DFT results

| Crystal | Symmetry | System | Functional | γ [mJ/(mol K²)] | expt. |
|---|---|---|---|---|---|
| AlB2-type CrB₂ | - | - | PBEsol+DMFT | 18.228 | Sommerfeld coefficient = 12.99 mJ/(mol K²) (at a low temperature, from the heat capacity, on a single crystal) |
| SrRhBi | P21/m | (010) surface, 4.5 Å film | PBEsol+DMFT | 7.767 | - |
| Mg₂Nb₂Sc | I4/mmm | - | PBEsol+DMFT | 9.895 | - |
| TiTaAlC | P-3m1 | - | PBEsol+DMFT | 2.476 | - |
| FeCo₂Ni₂ | R3m | (0001) biaxial strain, ε∥ = +1.5%, ε⊥ = 0 | PBEsol+DMFT | 83.45 | - |
| CoPdNi₃ | Imm2 | ε_[001] = +1.2%, uniaxial | PBEsol+DMFT | 134.45 | - |
| VPtS₂Se₂ | C2/m | - | PBEsol+DMFT | 15.810 | - |
| WZrTiSe₆ | Cm | - | PBEsol+DMFT | 12.312 | - |
| Y₂RuP | Amm2 | - | PBEsol+DMFT | 4.688 | - |
| NbNi (110) | P4/mmm | 3.8 Å thin film | PBEsol+DMFT | 6.864 | - |
| LiMgNiPb | F-43m | - | PBEsol+DMFT | 3.432 | - |
| Ag₂CuInS₄ | I4̄2m | -0.8% biaxial strain parallel to (001) | PBEsol+DMFT | 16.128 | - |
| TaRu₅Si₄ | P4/mmm | +1.5% biaxial strain parallel to (110) | PBEsol+DMFT | 8.05 | - |
| Zr4Co3NiSi4 | I-42m | +1.5% biaxial strain in the (001) plane, other dimensions held | PBEsol+DMFT | 71.24 | - |
| NbTaGe | P4/nmm | - | PBEsol+DMFT | 4.290 | - |
| TaNb₂O₆ | P4₂/mnm | - | PBEsol+DMFT | 8.568 | - |
| Hf₅Ti₃Mo₆ | Pm | - | PBEsol+DMFT | 52.22 | - |
| YCoAl2 | Cmcm | on the lattice of YPdAl2 | PBEsol+DMFT | 9.208 | - |
| Co₃Zn | R3̄m | - | PBEsol+DMFT | 44.08 | - |
| RuAu₆Al | P4/mmm | - | PBEsol+DMFT | 17.328 | - |
| Mo₃InO₉ | P6mm | ε_[0001] = +3.6%, uniaxial | PBEsol+DMFT | 35.80 | - |
| TaVCrC₂ (112̄0) | R3m | 4.5 Å thin film | PBEsol+DMFT | 9.735 | - |
| Ba2FeNi3P8 | P-4m2 | - | PBEsol+DMFT | 31.02 | - |
| Ni₄Al | Imma | - | PBEsol+DMFT | 24.730 | - |
| Ti₃Ru₂Ir | I4/mmm | (001) biaxial strain, ε∥ = +2.4%, ε⊥ = 0 | PBEsol+DMFT | 12.912 | - |
| Cr₂C | I4/mcm | - | PBEsol+DMFT | 7.815 | - |
| NbPdGa | I4mm | - | PBEsol+DMFT | 2.988 | - |
| Ti₆Sc₂O | P3̄m1 | - | PBEsol+DMFT | 22.383 | - |
| TaNiP | P6₃/mmc | using the HfNiP cell parameters | PBEsol+DMFT | 2.055 | - |
| Ti₄IrCo (110) | P4/mmm | 8.5 Å thin film | PBEsol+DMFT | 23.544 | - |
| V₂Mn₃Al | P4/mmm | - | PBEsol+DMFT | 42.288 | - |
| Fe₂CoNi₃ | P3̄m1 | - | PBEsol+DMFT | 106.38 | - |